DFT results

Crystal, Symmetry, Case, Method, Remark, Result, measured
WV₄Ti, #216, "(001) biaxial strain, ε = -2%", TM, -, calculated bandgap 0.00 eV, -
PaFeGe₂O₈, #119, -, r2SCAN+U, -, maximum spin moment within an atomic sphere 4.13 Bohr magnetons, -
TiCo3, I4/mmm, -, GGA-PBEsol, doubtful, volume 11.1 A^3/atom, TiCo3 (Pm-3m): volume = 11.38 Å³/atom (diffraction)
C₁₀H₆O₆, #15, external pressure of 6 GPa, vdW-DF, -, calculated bandgap 2.18 eV, -
AgGe₅Te₆, #12, -, r2SCAN+rVV10, -, ρ × λ (worst axis) 24.9 ×10⁻¹⁶ Ω m², -
HgP₂, #96, "Hg-site vacancy (V_Hg), at the defect's most favorable μ limit", r2SCAN with HSE06 band edges, further charges may be stable, formation energy (E_F = E_g/2) 0.97 eV, -
RhZnSr₂O₆, #14, -, r²SCAN, -, mean Sr Bader volume 15.6 Å^3; mean Zn Bader volume 8.1 Å^3; mean Rh Bader volume 9.4 Å^3; mean O Bader volume 12.3 Å^3, -
CrV₂ZrC₄, #160, keeping the ZrNb₂CrC₄ lattice, r²SCAN, doubtful, net magnetization 0.27 μB/atom, -
tetragonal Mo₅Si₃(110) on trigonal SrMg₂Bi₂(0001), -, -, r2SCAN+rVV10, -, minimum distance across the interface d_min 2.62 Å; interface dipole Δ 1.12 eV, -
PdK₂C₂, #164, T = 300 K, r²SCAN, -, cubic-to-harmonic force ratio in percent at classical thermal displacements 20, -
Hg₃AsS₄Cl, #186, holes, HSE06 + SOC, -, maximum S²σ/τ at 600 K 20 ×10¹⁰ W/(m K² s); maximum S²σ/τ at 900 K 26 ×10¹⁰ W/(m K² s), -
Sc2CoPt3Si4, P-4m2, -, r²SCAN, -, bulk modulus B 161 GPa, -
LaYAuSi3, Fmmm, -, r²SCAN, -, small-sphere absorption in water over the 400–700 nm range 14 μm²/μm³; small-sphere absorption in water over the 700–1350 nm range 5.5 μm²/μm³, -
R-3c Cr2O3(0001) on F-43m CdSe(111)A, -, -, r2SCAN+rVV10 with HSE06 band edges, -, valence band offset of Cr₂O₃ with respect to CdSe -0.995 eV; conduction band offset of Cr₂O₃ with respect to CdSe 2.16 eV, -
Cr₅GeB₂, #140, -, r²SCAN, -, mass density 6.72 g/cm³; energy relative to competing phases 39 meV/atom; cohesive energy of the solid 4.39 eV/atom; DOS at E_F 0.28 per eV per atom, -
La4PtTe2S, P2/m, -, r2SCAN+rVV10, -, mean La Bader volume 23.4 Å^3; mean Pt Bader volume 36.1 Å^3; mean Te Bader volume 41.4 Å^3; mean S Bader volume 29.7 Å^3, -
Co₂DyB₂, #139, -, r²SCAN, -, mean atoms-in-molecules (AIM) charge on Dy 1.67 e; mean atoms-in-molecules (AIM) charge on Co -0.21 e; mean atoms-in-molecules (AIM) charge on B -0.62 e, -
Sc₆N₅, #12, -, MACE-MPA-0 (machine-learned potential), -, bulk modulus B 149 GPa, -
CsPb2InBr8, P-1, -, r2SCAN+rVV10, -, mean atoms-in-molecules (AIM) charge on Cs 0.87 e; mean atoms-in-molecules (AIM) charge on Pb 1.20 e; mean atoms-in-molecules (AIM) charge on In 1.52 e; mean atoms-in-molecules (AIM) charge on Br -0.60 e, -
Sm3Rh2Ge3, Cmcm, -, r²SCAN, 4f moments left out, net magnetization 0.00 μB/atom, -
3R-copper gallium oxide, -, "native O interstitial (Oᵢ), at the defect's most favorable μ limit", r2SCAN with HSE06 band edges, -, defect formation energy of the +1 charge state for E_F at the valence band edge 0.85 eV; defect formation energy of the 0 charge state for E_F at the valence band edge 1.63 eV; defect formation energy of the -1 charge state for E_F at the valence band edge 3.51 eV; defect formation energy of the -2 charge state for E_F at the valence band edge 5.99 eV, -
Sn₄Ge₇Si, #156, "(0001) biaxial strain, ε = -3%", MACE-MPA-0 (machine-learned potential), -, E_strain 17.03 meV/atom; half-trace of the in-plane stress tensor (compression negative) -3.441 GPa, -
ScAu2Zn, Fm-3m, -, r²SCAN, -, formation energy -0.64 eV/atom, -
AlB2-type tantalum diboride, #191, -, GGA-PBEsol, -, Θ_D (elastic) 658.0 K, "Debye temperature = 452 K (calorimetric, low-temperature heat capacity)"
AgYSe₂, #19, -, r2SCAN + SOC, -, valence-band spin splitting 0.00 meV; valence-band linear Rashba/Dresselhaus spin-splitting coefficient 0.15 eV Å; conduction-band spin splitting 5 meV; conduction-band spin-splitting coefficient α 0.14 eV Å, -
CrNbN, #129, -, PET-OMat-S (machine-learned potential), -, formation energy -0.69 eV/atom, -
aluminium vanadate, #216, external pressure of 1.5 GPa, HSE, -, volume 20.5 A^3/atom, -
FeV₃, #225, -, r²SCAN, -, formation energy -0.06 eV/atom, -
Mo₆TaTi, #38, -, r²SCAN, -, elastic constant C44 72.8 GPa; elastic constant C55 136 GPa; elastic constant C66 74.4 GPa, -
1T-niobium disulphide, -, -1.5% [0001] uniaxial strain, r2SCAN+rVV10, -, density of states N(E) averaged over approximately E_F ± 0.2 eV 0.601 states/eV per atom; mean Fermi velocity ⟨v_F⟩ 4.553 10⁵ m/s, -
AlAgZr₂, #123, +1.5% [110] uniaxial strain, GGA-PBEsol, without LO-TO splitting, maximum zone-center phonon frequency (no LO-TO splitting) 300 1/cm, -
Co2Ni6Ir, C2/m, -, r²SCAN, -, shortest Co–Ni bond length 2.44 Å; shortest Ni–Ni distance 2.46 Å; shortest Ni–Ir bond length 2.51 Å, -